formula  space group  case  theory  remark  result  experimental value
ZrRu5Si4  P4/mmm  -  r2SCAN meta-GGA  -  volume 13.3 Å³/atom  -
Ti6InBi  P-6m2  -  DFT-LDA  -  formation energy -0.20 eV/atom  -
Cr1 Fe1 Ta2  #123  -  r2SCAN meta-GGA  metallic, and in good metals electrons carry most of the heat  bulk over shear modulus 2.42; longitudinal sound speed 5.09 km/s; transverse sound speed 2.63 km/s; mean sound speed 2.94 km/s; Debye temperature 361 K; minimum lattice thermal conductivity 0.98 W/(m K)  -
Br6 Ir1 Na1 Rb1  #149  -  r2SCAN+rVV10  -  magnetic moment 0.00 μB/atom  -
Hf1 Mg4 N8 Ta3  #166  -  r2SCAN meta-GGA  -  volume 10.6 Å³/atom  -
Cu2 Te3 Zr1  #12  Cuᵢ defect, in the growth that favours it most  r2SCAN+rVV10 with HSE06 band edges  -  formation energy with Fermi level at valence band top (charge +1) 0.55 eV; formation energy with Fermi level at valence band top (charge 0) 0.79 eV; formation energy with Fermi level at valence band top (charge -1) 1.87 eV  -
Cd2 O7 Sb2  #227  -  optPBE-vdW  -  computed smallest direct gap 0.497 eV  -
InBi  P42/mnm  -  TASK  -  computed band gap 0.00 eV  -
O14 P5 Y1  #15  Oᵢ defect  r2SCAN with HSE06 band edges  -  transition level above valence band (-1/-2) 2.87 eV; transition level below conduction band (-1/-2) 4.62 eV  -
Ba2 Se4 Sr1 Y1  #10  -  r2SCAN+rVV10  -  interband ε2 (0.5 eV) 0.12; interband ε2 (0.75 eV) 1.4; interband ε2 (1 eV) 0.80; interband ε2 (1.25 eV) 0.41; interband ε2 (1.5 eV) 0.30; interband ε2 (2 eV) 0.19  -
Ag2 Br9 Ni1 Rb3  #164  -  r2SCAN+U+rVV10  -  electrons per atom (filled shells, Br 4p) 5.5; band centre from the Fermi level (filled shells, Br 4p) -2.01 eV  -
Ag1 Cu1 Si1 Te4 Zn1  #82  Vac_{Zn} defect  r2SCAN+rVV10 with HSE06 band edges  further charges may be stable  unpaired electrons (charge -1) 1; unpaired electrons (charge -2) 0.00  -
Al3 Be6 Ca1 Mg2 N9  #173  -  r2SCAN meta-GGA  -  shear modulus 145 GPa; Young's modulus 345 GPa  -
S2 Zr1  #166  -  TPSSh  doubtful: the step to a band edge, which was taken from another method's bands, may not hold here  computed band gap 1.55 eV  S2 Zr1 (P-3m1): band gap 1.82 eV
Sr2MnO4  I4/mmm  -  derived from displacements and Berry phases for the dielectric response (r2SCAN+U)  -  lowest polar vibration 185 cm⁻¹  -
PdGaAl  I4mm  -  r2SCAN meta-GGA  -  unscreened plasma energy of free electrons 6.96 eV; least unscreened plasma energy over polarisations 4.25 eV; lowest plasmon 16.89 eV; plasmonic quality −ε1/ε2 at 633 nm 0.03; sunlight absorbed by an opaque piece 37 %; daylight through a 10 nm film 23 %  -
Ni2AuGe4  R-3m  -  r2SCAN meta-GGA  -  electron phonon coupling lambda 0.40; three lowest branches share of lambda 28 %; superconducting temperature 0.20 K; superconducting temperature anisotropic 0.53 K; superconducting temperature by McMillan's formula 0.24 K; superconducting temperature by Allen and Dynes formula 0.25 K  -
F3 Sb1  #40  -  r2SCAN-L  -  volume 16.6 Å³/atom  volume 16.76 Å³/atom (diffraction)
Al3 Ce2 Ni2 Si5  #8  -  OFR2  doubtful: it includes the strain energy of another functional's geometry  energy of mixing from CeNiAl4 and CeNiSi4 in the Cmcm structure -24.72 meV/atom  -
Co2 La3 Zn9  #71  -  r2SCAN meta-GGA  -  field gradient Vzz (Co) 3.76 ×10²¹ V/m²; field gradient's asymmetry (Co) 0.89; quadrupole coupling size (Co) 38.2 MHz; highest NQR line (Co) 7.48 MHz  -
Mg2 Pd5 Zn1  #55  -  r2SCAN meta-GGA  -  states at the Fermi level 0.26 per eV per atom  -
Au1 Ba2 Ni1  #38  -  r2SCAN meta-GGA  -  daylight through a 10 nm film 30 %; width of hyperbolic range 0.00 eV; mean interband ε2 from 800 to 2500 nm 20  -
Ni1 O3 Sr1  #186  negative charge carriers (e⁻)  r2SCAN+U + SOC  -  Seebeck coefficient at 300 K (doping 1e+18 per cm³) -721 μV/K; Seebeck coefficient at 300 K (doping 1e+19 per cm³) -523 μV/K; Seebeck coefficient at 300 K (doping 1e+20 per cm³) -326 μV/K; Seebeck coefficient at 300 K (doping 1e+21 per cm³) -142 μV/K  -
B2 Rh5 Zn1  #71  -  r2SCAN meta-GGA  -  absorption of a small sphere in water (400 to 700 nm) 16 μm²/μm³; absorption of a small sphere in water (700 to 1350 nm) 4.4 μm²/μm³  -
Mg4NbRh5  P4/mmm  -  r2SCAN meta-GGA  -  colour CIELAB (L*) 78; colour CIELAB (a*) -3; colour CIELAB (b*) 3; colour CIELAB (C*) 4  -
Ca3 Hf2 O7  #63  -  r2SCAN meta-GGA  -  formation energy -3.53 eV/atom  -
Mg4VRh5  P4/mmm  -  r2SCAN meta-GGA  -  colour CIELAB (L*) 79; colour CIELAB (a*) -1; colour CIELAB (b*) 2; colour CIELAB (C*) 2  -
Nb1 Ru2 Si2 Zr1  #6  99Ru Mössbauer parameters  r2SCAN meta-GGA  -  mean isomer shift against Ru metal -0.20 mm/s  -
Ce2 Hf1 K3 Se6  #12  -  r2SCAN+rVV10  -  nearest neighbours (Hf–Se) 2.74 Å; nearest neighbours (Ce–Se) 2.98 Å; nearest neighbours (K–Se) 3.21 Å  -
TiTa3Ga2C2  P3m1  -  r2SCAN meta-GGA  -  shear modulus 121 GPa; Young's modulus 302 GPa; Poisson ratio 0.24; density 11.2 g/cm³; hydrostatic bulk modulus 196 GPa; universal anisotropy index 0.13  -
Rb2NaAlP2  Ibam  -  r2SCAN+rVV10  -  quadrupole coupling size (Na) 3.31 MHz; highest NQR line (Na) 1.77 MHz; field gradient Vzz (Al) -0.169 ×10²¹ V/m²; field gradient's asymmetry (Al) 0.93; quadrupole coupling size (Al) 0.600 MHz; highest NQR line (Al) 0.161 MHz  -
Al1 B1 N2  #8  +0.5% biaxial strain in the (100) plane  HSE06+BSE  -  binding energy of the lowest direct exciton 0.383 eV; energy of the lowest bright exciton 4.348 eV; refractive index at 589 nm with excitons 2.332  -